Calculated properties

formula, space group, case, functional, volume [Å³ per atom], observed
tetragonal Ti₂Mo₂Ru, I4/mmm, -, PET-OMat-S (machine-learned potential), 15.3, -
orthorhombic PdSi, -, -2% isotropic strain within the (001) plane, HSE, 14.3, unstrained PdSi (Pnma): volume 14.65 Å³/atom (diffraction)
tetragonal Ti₃MoCo₂, P4/mmm, -, r²SCAN, 14.1, -
trigonal SrCa₂F₆, P-31m, +0.8% isotropic strain within the (0001) plane, HSE, 17.1, -
V2MoO8, Pmn21, no spin, r2SCAN+U, 13.3, V2MoO8 (Cmm2): volume 13.18 Å³/atom (diffraction)
monoclinic Tl₂CuUBr₈, P2/m, -, r2SCAN+U, 37.3, -
triclinic Ni₂Mn₃Fe(PO₄)₆, P1, -, r2SCAN+U, 11.6, -
chalcopyrite MgSiP2, I-42d, -, DFT-LDA, 20.3, volume 20.65 Å³/atom (diffraction)
orthorhombic Ti₃Pd₂Cu, Cmmm, -, r²SCAN, 15.0, -
hexagonal ScGaO₃, P6₃cm, -, r2SCAN+rVV10, 10.8, -
monoclinic Li₂LaBiSe₄, P2/m, -, r2SCAN+rVV10, 24.7, -
tetragonal LaAgOSe, P4/nmm, -, GGA-PBEsol, 19.2, -
dolomite CaMg(CO3)2, R-3, -, "r2SCAN, at 300 K with vibrations", 10.8, volume 10.72 Å³/atom (diffraction)
rhombohedral SnIn₂S₂Te₂, R3m, -, rVV10, 28.1, -
Ti2RhN, R-3m, -, r2SCAN+SOC, 12.3, -
monoclinic Sc₄Mn₂Ga₃C₃, C2/c, -, r²SCAN, 14.6, -
SnGeO2F4, C2/m, -, r2SCAN+rVV10, 11.6, -
tetragonal La₃Ni₂S₆, I4/mmm, +2.4% isotropic strain within the (001) plane, PET-OMat-S (machine-learned potential), 22.5, -
monoclinic VOF₂, C2, -, r2SCAN+U, 12.5, -
tetragonal CsRbGeBr₄, I4mm, -, PET-MAD-S 1.6 (machine-learned potential), 37.9, -
NiSO4·H2O, C2/c, -, r²SCAN, 9.5, "volume 9.50 Å³/atom (193 K, diffraction)"
rhombohedral SrIr₂PdGa₄, R-3m, -, r²SCAN, 18.1, -
cubic MnCoIrSi, F-43m, -, r²SCAN, 12.7, -
monoclinic GaAlBiSb, Cc, -, SOGGA, 30.0, -